{"compound": "V7Ni", "space_group": "I4/mmm", "method": "MEAM (force field)", "average volume per atom [Å3/atom]": 13.2}
{"compound": "Ta3Cr8Al", "space_group": "P3m1", "method": "r2SCAN meta-GGA", "average volume per atom [Å3/atom]": 13.4}
{"compound": "rhombohedral FeMn", "space_group": "R3̄m, rhombohedral", "method": "r2SCAN meta-GGA", "average volume per atom [Å3/atom]": 13.2}
{"compound": "cubic AsTe", "space_group": "Fm3̄m, cubic", "method": "PET-OMat-S (machine-learned potential)", "average volume per atom [Å3/atom]": 26.0}
{"compound": "bcc In", "measured": "In (I4/mmm): volume = 26.14 Å³/atom (diffraction)", "method": "SevenNet-l3i5 (machine-learned potential)", "average volume per atom [Å3/atom]": 27.8}
{"compound": "triclinic VTiLaO₆", "space_group": "P1̄, triclinic", "method": "r2SCAN meta-GGA", "average volume per atom [Å3/atom]": 13.6}
{"compound": "monoclinic Nb₂Lu₅LaO₁₄", "space_group": "C2/m, monoclinic", "method": "GGA-PBEsol", "average volume per atom [Å3/atom]": 12.7}
{"compound": "cubic RuMo₇", "space_group": "Im3̄m, cubic", "method": "DFT-LDA", "average volume per atom [Å3/atom]": 14.9}
{"compound": "hexagonal CoZr₆Ge₂", "space_group": "P6̄2m, hexagonal", "method": "r2SCAN meta-GGA", "average volume per atom [Å3/atom]": 19.6}
{"compound": "orthorhombic CoLuB₄", "space_group": "Pbam, orthorhombic", "method": "r2SCAN meta-GGA", "average volume per atom [Å3/atom]": 9.0}
{"compound": "cubic GaCoFeHf", "space_group": "F4̄3m, cubic", "method": "mBEEF", "average volume per atom [Å3/atom]": 13.0}
{"compound": "ThAm2O6", "space_group": "P-3m1", "method": "r2SCAN meta-GGA", "average volume per atom [Å3/atom]": 13.6}
{"compound": "orthorhombic PtSc₂", "space_group": "Pnma, orthorhombic", "measured": "volume = 20.24 Å³/atom (diffraction)", "method": "r2SCAN meta-GGA", "average volume per atom [Å3/atom]": 20.4}
{"compound": "rhombohedral Co₃MoSi₄", "space_group": "R3, rhombohedral", "system": "+0.5% biaxial strain in the (0001) plane", "method": "PET-OMat-S (machine-learned potential)", "average volume per atom [Å3/atom]": 12.2}
{"compound": "tetragonal ZnPt₂Nb", "space_group": "P4/mmm, tetragonal", "method": "r2SCAN meta-GGA", "average volume per atom [Å3/atom]": 15.2}
{"compound": "monoclinic Be₂MgTe₃", "space_group": "Cc, monoclinic", "method": "vdW-DF3-opt2", "average volume per atom [Å3/atom]": 25.7}